TaVC2 (P-6m2, no. 187), in the TaNbC2 lattice by WC -> D(E) averaged from about 0.2 eV below to about 0.2 eV above EF 0.812 states/eV per atom, average Fermi velocity 2.661 10⁵ m/s, spin polarization P close to the Fermi level 3.79 %, maximum spin magnetic moment on a single atom 0.613 μB
LiIrGa2 (Fm-3m), at 12 GPa by PBEsol -> lattice parameter a 5.873 Å, crystal density 11.10 g/cm³, nearest-neighbor distance averaged over all atoms 2.543 Å, minimum first-shell distance around Ga 2.543 Å, longest Ga–X distance (X = first-shell neighbor) 2.543 Å, volumetric change -6.951 %; vs observed: LiIrGa2 (Fm-3m) at ambient pressure: a = 6.004 Å (diffraction)
HfNbC2 (P4/mmm, no. 123), SL with (m, n) = (1, 1) by rev-vdW-DF2 (remark: doubtful) -> D(E) averaged from about 0.4 eV below to about 0.4 eV above EF 0.295 states/eV per atom
In2BP3 (I-4m2, no. 119) by PBEsol -> average volume per atom 20.1 Å³ per atom
Sb2SSeTe (R3m, no. 160), 2D slab, layer count 1 by PBE+D3(BJ) -> energy of cleavage 0.41 J m⁻²
rock-salt MgSe (Fm-3m, no. 225), at p = 4.5 GPa by GW (G₀W₀@LDA) -> calculated minimum direct band gap 4.073 eV; vs observed: MgSe (zinc blende, F-43m) at ambient pressure: band gap 4.05 eV (300 K)
GdSbO2Br2 (P4mm, no. 99) by r2SCAN+rVV10 -> crystal density 6.65 g/cm³, cohesive energy 4.79 eV/atom
NiAs-type SnCu, under biaxial strain of +2.4% in the (0001) plane by PBEsol -> lattice parameter a 4.221 Å, lattice constant c 4.913 Å, crystal density 7.984 g/cm³, nearest-neighbor distance averaged over all atoms 2.593 Å, minimum first-shell distance around Sn 2.729 Å, longest Sn–X distance (X = first-shell neighbor) 2.729 Å; vs observed: unstrained SnCu (NiAs type, P63/mmc): a = 4.198, c = 5.096 Å (298 K)
CaLaCoO4 (P4/nmm, no. 129), without spin polarization by r2SCAN -> crystal density 5.89 g/cm³, cohesive energy 5.86 eV/atom
rock-salt ScAs (Fm-3m), +1.2% biaxial strain in the (001) plane by r2SCAN -> lowest ω_opt(Γ) (< 0 if imaginary) 216.1 1/cm, ρab (phonon-limited, 300 K) 20.26 uOhm cm, phonon contribution to the c-axis resistivity at 300 K 18.32 uOhm cm, electron-phonon coupling constant λ 0.102, electronic mean free path ℓ at 300 K 29.58 nm; vs observed: unstrained ScAs (Fm-3m): resistivity 219 μΩ cm (powder, 300 K, four-lead)
PdP2 (C2/c) by r2SCAN -> crystal density 5.52 g/cm³, decomposition energy ΔEd (compound minus competing phases) -166 meV/atom, cohesive energy 4.12 eV/atom; vs observed: density 5.631 g/cm³ (NiP2 type, calculated from the unit cell)
NiCuAl2 (Imm2, no. 44), under uniaxial strain of +1% in the [001] direction by PW91 -> D(E) averaged from about 0.2 eV below to about 0.2 eV above EF 0.373 states/eV per atom, average Fermi velocity 6.826 10⁵ m/s
ordered Ba0.5Sr0.5Te (P4/mmm, no. 123) by PBEsol -> average volume per atom 39.2 Å³ per atom
antifluorite K2S by PBEsol -> crystal density 1.850 g/cm³, nearest-neighbor distance averaged over all atoms 3.180 Å, lattice parameter a 7.343 Å, mean distance d_avg of the 8 nearest atoms from the S site 3.180 Å; vs observed: density 1.74 g/cm³, a = 7.39 Å (fluorite, X-ray diffraction)
ZrNb2N (P4/nmm) by r2SCAN -> ΔHf -0.93 eV/atom
CoPS (P2_1/c, no. 14) by r2SCAN -> crystal density 5.02 g/cm³, decomposition energy ΔEd (compound minus competing phases) -93 meV/atom, cohesive energy 4.30 eV/atom; vs observed: CoPS (pyrite-type derivative): density 5.08 g/cm³ (298 K, tetragonal, X-ray density)
Li2NiGe (I4/mmm, no. 139) by r2SCAN -> average volume per atom 12.7 Å³ per atom
HfSnS4 (I-4, no. 82) by HSE06@PBE -> calculated band-gap energy 2.52 eV
KAlTe2 (I-42d, no. 122) by HSE06 -> calculated lowest direct bandgap 3.04 eV, crystal density 3.62 g/cm³
LiMg2Hg2Al (Pmma) by r2SCAN -> ΔHf -0.19 eV/atom
anti-rutile Ti2N by PBEsol -> D(E) averaged from about 0.2 eV below to about 0.2 eV above EF 0.476 states/eV per atom, directionally averaged bare plasma frequency 3.916 eV, bare in-plane plasma frequency ωp,ab 3.214 eV, ωp ∥ c 5.033 eV, product of resistivity and electron mean free path, averaged over directions 12.62 10⁻¹⁶ Ω m², product of resistivity and electron mean free path in the ab plane 19.09 10⁻¹⁶ Ω m²
Cs2Au2Se3 (C2/c, no. 15) by r2SCAN+rVV10 -> crystal density 6.44 g/cm³, decomposition energy ΔEd (compound minus competing phases) 10 meV/atom, cohesive energy 3.24 eV/atom
Ti4RhCd (P4/mmm, no. 123) by r2SCAN -> average volume per atom 16.8 Å³ per atom
IrGe (P63/mmc) by r2SCAN -> crystal density 13.60 g/cm³, decomposition energy ΔEd (compound minus competing phases) 59 meV/atom, cohesive energy 5.78 eV/atom, electronic density of states at the Fermi level N(EF) 0.34 per eV per atom
Ga4Al2P3As3 (P3m1) by PBE -> effective mass of electrons 0.12 m_0
GaN: GaN with 1 F, 1 O and 2 H added, and 1 Ga and 1 N removed, in charge state −1, structure 14d4e7 by PBEsol -> energy change from the start -4.71 eV
CsPd5TlTe2 (P4/mmm, no. 123) by r2SCAN+rVV10 -> total magnetic moment per atom 0.00 Bohr magnetons per atom
AuSn3 (Pm-3m, no. 221) by PET-OMAD-S (machine-learned potential) -> lowest ω_opt(Γ) (< 0 if imaginary) -25.92 1/cm
CaBeGe (P-6m2, no. 187) by r2SCAN+rVV10 -> average volume per atom 19.3 Å³ per atom
Li15Cu8Sn6 (R-3m, no. 166) by r2SCAN -> lowest principal plasma energy 1.40 eV, solar absorptance of a flat surface 40 %, plasmonic quality factor −ε1/ε2 at 633 nm 0.45, reflectance at 633 nm 53 %, visible light transmittance of a film 10 nm thick 44 %, ΔR between polarizations at 633 nm 0 points
BaNiN (P4_2/mmc, no. 131) by r2SCAN+rVV10, for the best-conducting or the mean polarisation -> energy ħω_pl of the lowest plasma resonance (highest-conductivity or mean polarisation) 16.14 eV
β-CrPO4 by PBE -> largest local moment 2.35 μB, magnetization 0.00 T, energy change from FM to the most stable non-FM ordering -21 meV per magnetic atom; vs observed: ordered moment 2.55 μB (for Cr, 5 K, powder neutron diffraction)